Computed values

We ran HSE06 on cubic CaTiO3 in Pm-3m and found that its theoretical minimum direct energy gap is 3.91 eV and its theoretical SOC-corrected band gap is 3.39 eV. In experiments on CaTiO3 (Pnma), the band gap is 3.24 eV (powder, diffuse reflectance). In experiments on CaTiO3 (orthorhombic perovskite, Pnma), the smallest direct gap is 3.5 eV (Gamma-Gamma, approximate).

We ran r²SCAN on LaNpSn6 in P4/mmm and found that its lanthanum 5d density of states at the Fermi energy per eV per lanthanum atom is 0.40, its lanthanum 4f density of states at the Fermi energy per eV per lanthanum atom is 0.21, its neptunium 6d density of states at the Fermi energy per eV per neptunium atom is 0.39, its neptunium 5f density of states at the Fermi energy per eV per neptunium atom is 0.82, its tin 5s density of states at the Fermi energy per eV per tin atom is 0.072 and its tin 5p density of states at the Fermi energy per eV per tin atom is 0.40.

We ran r²SCAN+rVV10 shifted to the HSE06 gap on SrSn₂Se₃ in Immm, no. 71 and found that its theoretical excess of the optical onset over the energy gap is 0.20 eV, its direct absorption edge (α = 10 μm⁻¹) is 1.29 eV, its direct-transition absorption coefficient α(589 nm) is 23 per μm and its maximum theoretical PV efficiency for a 0.5-micrometer-thick absorber (direct absorption only) is 25.0 %.

When free holes in wurtz-kesterite Li₂ZnSnSe₄ is calculated with r²SCAN + spin-orbit coupling, the maximum power factor divided by relaxation time at room temperature is 6.7 ×10¹⁰ W/(m K² s), the maximum power factor divided by relaxation time at 600 K is 16 ×10¹⁰ W/(m K² s) and the maximum power factor divided by relaxation time at 900 K is 23 ×10¹⁰ W/(m K² s).

We ran r²SCAN+U+rVV10 on Rb₄Mn₃Cl₁₀ in I4/mmm, no. 139 and found that its ΔE_f is -2.0 eV atom⁻¹.

When GdCrBr6 in C2 is calculated with r²SCAN+U+rVV10, the effective hole mass in the layer plane is 4.0 mₑ, the density of states effective mass of holes is 4.0 mₑ, the effective density of states at the valence band edge at room temperature is 2e+20 cm^-3, the energy offset ΔE to the next same-spin valence band is 0.06 eV and the E_VBM − E_VBM(opposite spin) is 0.02 eV.

We ran r²SCAN on ScZr4P5 in I4/mmm and found that its L* value is 66, its a* value is 0.00, its colour coordinate b* is -3 and its C* value in CIELAB color space is 3.

We ran DD-r²SCANH with spin-orbit coupling on KAsS₂ in Cc, no. 9 and found that its E_g^dir − E_g (DD-r2SCANH) is 0.00 eV.

We ran r²SCAN+rVV10 on the Ti₅Al₂C₃(0001) [R-3m]/ScAlN₂(010) [Pmc2₁] [wurtzite (10-10)] interface and found that its d_min (film–substrate) is 2.15 Å and its dipole-induced potential shift at the interface is 3.01 eV.

When LaC₂ on AlGaAs₂(110) is calculated with r²SCAN with HSE06 band edges (remark: this method failed its lab check), the barrier height Φ_Bn is 0.57 eV and the barrier height Φ_Bp is 1.17 eV.

When SnPt₃Se₈ in C2/m, no. 12 is calculated with LDA (remark: doubtful: the gap is so narrow that the bands may be crossed or inverted), the theoretical smallest direct gap is 0.534 eV.

We ran r²SCAN on Na₂LiAlF₆ in P2₁/c, no. 14 and found that its shear modulus is 36.6 GPa, its elastic modulus (E) is 92.7 GPa, its ν is 0.27, its theoretical density is 3.11 g/cc, its bulk modulus of elasticity is 65.9 GPa and its universal elastic anisotropy (A_U) is 0.25.

We ran r²SCAN on TiNb₃Al₄ in Pmn2₁, no. 31 and found that its ΔE_f is -0.3 eV atom⁻¹.

When NdOs₂GeC in Cmcm, no. 63 is calculated with r²SCAN, the ΔE_f is -0.4 eV atom⁻¹.

When C₈H₂Mn₂O₆ in R-3, no. 148 is calculated with r²SCAN+rVV10, the hull distance is 270 meV/atom, the atomization energy per atom is 5.79 eV atom⁻¹ and the theoretical density is 1.09 g/cc.

When Eu₃Rh₂H₁₂ in P-3m1, no. 164 is calculated with r²SCAN, the saturation magnetic polarisation J_s is 1.31 T.

We ran r²SCAN on Sc₂TiIr₃ in P4/mmm, no. 123 and found that its number of electrons in occupied 3d states per Sc atom is 1.9, its mean energy of the filled scandium 3d states measured from the Fermi level is -2.97 eV, its number of electrons in occupied 3d states per Ti atom is 2.8, its mean energy of the filled titanium 3d states measured from the Fermi level is -3.44 eV, its number of electrons in occupied 5d states per Ir atom is 8.0 and its mean energy of the filled iridium 5d states measured from the Fermi level is -3.35 eV.

We ran r²SCAN on PrRhBr in P-3m1, no. 164 (remark: 4f moments left out) and found that its total magnetic moment per atom is 0.0 Bohr magnetons per atom.

When Fr₃(SO₄)₂ in C2/m, no. 12 is calculated with r²SCAN, the total magnetic moment per atom is 0.1 Bohr magnetons per atom.

We ran r²SCAN with HSE06 band edges on H in an interstitial position in Cu₂CdGeTe₂S₂ in C2, no. 5 (in the growth that favours it most) and found that its formation energy E_f of the defect with charge +1 for a Fermi level at the top of the valence band is 1.01 eV, its formation energy E_f of the defect with charge 0 for a Fermi level at the top of the valence band is 1.92 eV and its formation energy E_f of the defect with charge -1 for a Fermi level at the top of the valence band is 2.99 eV.

When AcUPO₂ in Cmcm, no. 63 is calculated with r²SCAN, the electron effective mass along the a axis is 0.25 mₑ and the electron m* (∥ c) is 0.92 mₑ.

When Pd substituting for Mo in wolframite-type MgMoO4 in P2/c (1 in 4) is calculated with SCAN+rVV10, the total magnetization of the cell is 2 μB and the maximum local spin moment is 0.663 μB.

We ran r²SCAN on ZrNiBC in P4/nmm, no. 129 and found that its volume per atom is 11 Å^3/atom.

We ran BEEF-vdW on Mo₃Pt₅ in Cmmm, no. 65 and found that its theoretical E_g is 0.0 eV.

We ran r²SCAN on MgAs₂O₄ in P4₂/mbc, no. 135 (at 600 K) and found that its a-axis κ_ph within one 100 nm crystallite is 2.0 W m-1 K-1, its lattice thermal conductivity κ_L of an individual 100 nm crystallite along the b axis is 2.0 W m-1 K-1 and its lattice contribution to the thermal conductivity along c within one grain of size 100 nm is 4.2 W m-1 K-1.

We ran r²SCAN+U+rVV10 on CrBr₂ in C2/m, no. 12 (at 300 K) and found that its lattice thermal conductivity (k_L) is 3.8 W m-1 K-1, its monoisotopic lattice thermal conductivity is 3.8 W m-1 K-1, its phonon thermal conductivity for a grain size of 100 nm is 2.9 W m-1 K-1, its thermal diffusivity of the lattice is 2.6 mm²/s, its constant-volume heat capacity is 1.49 MJ/(m³ K) and its heat-capacity-weighted anharmonic linewidth (% of frequency) is 3.8.

When TiIrRh₂ in P4/mmm, no. 123 is calculated with r²SCAN+SOC, the volume per atom is 14 Å^3/atom.

We ran r²SCAN+rVV10 on F-43m ZnS(100) on F-43m AlP(100), fit 2 and found that its valence band offset of ZnS with respect to AlP is -0.07 eV.

We ran r²SCAN+U on ilmenite-type NaMnCl₃ and found that its hole eff. mass (ab plane) is 4.7 mₑ.

We ran PBEsol on Ti₂IrAg in P4/mmm, no. 123 and found that its theoretical E_g is 0.0 eV.

We ran r²SCAN + spin-orbit coupling on n-type conduction in Mg₆SeS₅ in C2/m, no. 12 and found that its Seebeck coefficient α for a doping density of 1e+18/cm³ at 600 K is -546 μV/K, its Seebeck coefficient α for a doping density of 1e+19/cm³ at 600 K is -350 μV/K, its Seebeck coefficient α for a doping density of 1e+20/cm³ at 600 K is -166 μV/K and its Seebeck coefficient α for a doping density of 1e+21/cm³ at 600 K is -49 μV/K.

We ran HSE06 on Hf on Si's site in α-quartz SiO2 in P3221 and found that its total magnetic moment in charge state 0 is 0 μB.